| formula | symmetry | case | method | remark | result | measured |
|---|---|---|---|---|---|---|
| YFe2Si2 | I4/mmm | (100) surface, 5.9 Å film | DFT (PBE) | doubtful: it includes the strain energy of another functional's geometry | surface energy 2.4 J/m² | - |
| Ca₂TeCl₂ | P-3m1, No. 164 | - | hybrid DFT (HSE06) | - | calculated band gap 3.6 eV | - |
| LuBi2O4Cl | P4/mmm | - | hybrid DFT (HSE06) | without LO-TO splitting | highest zone-center phonon frequency 568 cm⁻¹ | - |
| rock-salt lithium chloride | - | - | GW (G0W0 from LDA) | - | calculated band gap 9.2 eV | band gap = 9.4 eV (NaCl structure) |
| La₂AgFeO₆ | P2₁/c, No. 14 | - | r²SCAN+U | - | net magnetic moment 0.3 μB per atom | - |
| RaAuBi | I4₁md, No. 109 | - | r²SCAN+rVV10 | - | density 10.19 g/cm³; energy above competing phases 52 meV/atom; cohesive energy 3.47 eV/atom; states at Fermi level 0.10 per eV per atom | - |
| rock-salt scandium monoarsenide | Fm-3m, No. 225 | (001) in-plane biaxial strain of +2.4% | DFT (r2SCAN) | - | lowest optical phonon at the zone centre (negative if imaginary) 198.4 cm⁻¹; resistivity from phonons at 300 K (in the basal plane) 23.70 μΩ cm; resistivity from phonons at 300 K (along c) 19.61 μΩ cm; electron-phonon coupling constant λ 0.106; electrons' mean free path at 300 K 27.69 nm | unstrained ScAs (Fm-3m): resistivity = 219 μΩ cm (powder, 300 K, four-lead) |
| Li₄Rh | I4/mmm, No. 139 | - | DFT (r2SCAN) | - | volume 14 Å³ per atom | - |
| PtBe | Pm-3m, No. 221 | - | r²SCAN+rVV10 | - | net magnetic moment 0.0 μB per atom | - |
| LiAu₂Sn | Pmmn, No. 59 | - | DFT (r2SCAN) | - | calculated band gap 0.0 eV | - |
| LuPt5P | P4/mmm | - | DFT (r2SCAN) | - | density 17.48 g/cm³; energy above competing phases -63 meV/atom; cohesive energy 6.07 eV/atom; states at Fermi level 0.19 per eV per atom | - |
| rutile zinc(II) fluoride | - | (001) in-plane biaxial strain of +2% | DFT (PBEsol) | - | lowest optical phonon at the zone centre (negative if imaginary) 70.55 cm⁻¹; mean lattice thermal conductivity at 300 K 6.842 W/(m K); lattice thermal conductivity across the c axis at 300 K 5.763 W/(m K); lattice thermal conductivity along the c axis at 300 K 9.001 W/(m K); mean lattice thermal conductivity at 300 K with a single isotope of each element 6.907 W/(m K) | - |